Calculated properties

SrPa4O10 (I4/mmm) / r²SCAN / average imaginary part of the interband relative permittivity (800–2500 nm): 5.7
RaY₂Si₂O₇F₂ (P1̄, No. 2) / r²SCAN / Ra-site Vzz: -28.6 ×10²¹ V/m² / quadrupole asymmetry parameter for radium: 0.89
Mn6Si2B (P-62m) / r²SCAN / shear modulus G: 103 GPa / Young modulus: 246 GPa
ordered Cd₁.₅Zn₀.₅In (P4/mmm, No. 123) / PET-OMat-S (machine-learned potential) (remark: doubtful: it relaxed to a cell whose proportions differ from the given one's by over 8%) / frequency of the lowest Γ-point optical mode (negative values denote imaginary frequencies): 23.97 cm^-1
SrCeN₂ (R3̄m, No. 166) / r²SCAN / average Bader volume of Sr: 17.6 Å^3 / average Bader volume of Ce: 17.1 Å^3 / average Bader volume of N: 16.9 Å^3
Cd (0001)/1L PdS₂ / r2SCAN+rVV10 / unrelaxed separation energy per unit area: 0.490 J m⁻² / monolayer–substrate separation: 2.93 Å / work function Φ of the contact: 3.87 eV / vacuum level shift on adding the 2D layer: 0.520 eV
TiS (P6̄m2, No. 187) / GGA-PBEsol / volume: 14.3 Å^3/atom [expt.: TiS (R-3m): volume 14.86 Å³/atom (diffraction)]
Y5Te8 (C2/m), (20-1) surface / r2SCAN+rVV10 / electron work function: 4.57 eV
Hf₂Zn₃In (Fmmm, No. 69) / r²SCAN / In-site Vzz: 7.10 ×10²¹ V/m² / quadrupole asymmetry parameter for indium: 0.09 / magnitude of CQ(In): 133 MHz / highest In NQR frequency: 22.1 MHz
NbMnAl (P6₃/mmc, No. 194) / r²SCAN (remark: doubtful) / bulk elastic modulus: 125 GPa
AlB₂ (P6/mmm, No. 191) / r²SCAN / magnitude of CQ(B): 0.956 MHz / highest B NQR frequency: 0.478 MHz
interface between Ir (001) and RuB₂ (110) / r2SCAN+rVV10 / work of separation W_sep: 5.14 J m⁻² / work of adhesion Wad (at most 2γ_metal): 5.14 J m⁻² / contact angle: 63 deg / equilibrium interfacial distance d0: 1.78 Å
Ag₆TaVS₈ (P4̄m2, No. 115), mobile electrons / HSE06 + spin-orbit coupling / maximum power factor per unit relaxation time (PF/τ) at 300 K: 8.6 ×10¹⁰ W/(m K² s) / maximum power factor per unit relaxation time (PF/τ) at 600 K: 8.2 ×10¹⁰ W/(m K² s) / maximum power factor per unit relaxation time (PF/τ) at 900 K: 6.7 ×10¹⁰ W/(m K² s)
FeInVF₆ (C2, No. 5) / r2SCAN+U / volume: 16.6 Å^3/atom
TiNi₉Sb₂ (P4/mmm, No. 123) / r²SCAN / density of states at the Fermi level: 0.70 per eV per atom
Na14Cd2O9 (P-3), interstitial O / r2SCAN with HSE06 band edges / zero-phonon transition energy for electron capture by the q = +1 defect: 2.30 eV / lattice relaxation energy for electron capture by the +1 charge state: 0.49 eV / mean phonon energy of the q → q − 1 electron-capture transition with q = +1: 76 meV / PL band maximum ħω_max for radiative capture of a CBM electron in charge state +1: 1.80 eV
InTiNbO₆ (P3̄1c, No. 163) / r²SCAN / formation energy relative to the convex hull: 43 meV/atom / cohesive energy Ec: 6.13 eV atom⁻¹ / mass per unit volume: 5.58 g/cm^3
BeHgZnS₃ (Imm2, No. 44) / GGA-PBEsol / frequency of the lowest Γ-point optical mode (negative values denote imaginary frequencies): 37.98 cm^-1
MgGaAlO₄ (P4₁22, No. 91) / r²SCAN / bulk elastic modulus: 205 GPa
Y₅AlS₄ (I4/m, No. 87) / r²SCAN / density of states at the Fermi level: 0.30 per eV per atom
Sr₂ScMg₃Sn₄ (P4̄m2, No. 115) / r²SCAN / Sr 4d PDOS at EF (states/eV/Sr atom): 0.25 / Sc 3d PDOS at EF (states/eV/Sc atom): 0.98 / Sn 5s PDOS at EF (states/eV/Sn atom): 0.032 / Sn 5p PDOS at EF (states/eV/Sn atom): 0.18
trigonal SrZn₂P₂ (0001)/tetragonal Na₂HgO₂ (001) stack / r2SCAN+rVV10 with HSE06 band edges / ΔEv (film relative to the substrate): 1.96 eV / ΔEc (film relative to the substrate): 0.61 eV
Mo₄Rh (R3̄m, No. 166) / optB86b-vdW / volume: 15.3 Å^3/atom
Ti₂Ru (I4/mmm, No. 139) / r²SCAN / mass per unit volume: 7.18 g/cm^3 / energy relative to the most stable decomposition products: 19 meV/atom / cohesive energy Ec: 5.78 eV atom⁻¹ / DOS at EF: 0.94 per eV per atom